Computed values

Compound & Space group & Case & Theory & Remark & Result & measured \\
\hline
PdS2(001) covered by ZrRh3(100) & - & - & r2SCAN+rVV10 & this method failed a lab check: work of separation & work of separation per unit area 2.41 J/m2 & - \\
CaNi4Si6 & I-42m & - & r2SCAN & - & Bader partial charge averaged over Ca sites 1.33 e; Bader partial charge averaged over Ni sites -0.62 e; Bader partial charge averaged over Si sites 0.19 e & - \\
MnPd6Sb2 & No. 12 & - & r2SCAN & - & maximum integrated spin magnetization within an atomic sphere 4.16 μB & - \\
Ge/GaAs0.5P0.375Sb0.125 heterojunction grown on GaAs(110) & - & - & HSE06 + spin-orbit coupling & this method failed a lab check: barrier for electrons & conduction band offset (GaAs0.5P0.375Sb0.125 relative to Ge) 0.170 eV & - \\
Cs3GaBr4 & No. 31 & - & r2SCAN+rVV10 & - & average Bader volume of Cs 40.6 Å³; average Bader volume of Ga 32.5 Å³; average Bader volume of Br 45.2 Å³ & - \\
CeCuGe & No. 194 & -0.8% equibiaxial strain in (0001) & PBEsol & - & electronic density of states near the Fermi level (within about 0.2 eV) 2.350 states/eV per atom; spin polarization around the Fermi energy 73.92 %; maximum atom-resolved spin moment 0.677 μB; energy relative to the unstrained structure 0.714 meV per atom; half-trace of the in-plane stress tensor (compression negative) -0.850 GPa & unstrained CeCuGe (P63/mmc): ordered moment = 1.11 μB (for Ce, 1.5 K, neutron powder diffraction) \\
Cu2TiO5 & No. 5 & - & r2SCAN & - & theoretical density 4.91 g/cm3; E_compound − E_competing phases 65 meV per atom; cohesion energy 4.91 eV/atom & - \\
zircon-type hafnium orthosilicate & - & Si-H pair (Si_{Hf}–H_{i}) & HSE06 & - & binding energy Eb (> 0 is attractive) for EF at midgap 1.10 eV; binding energy Eb (> 0 is attractive) for neutral pair from neutral constituents 2.74 eV & - \\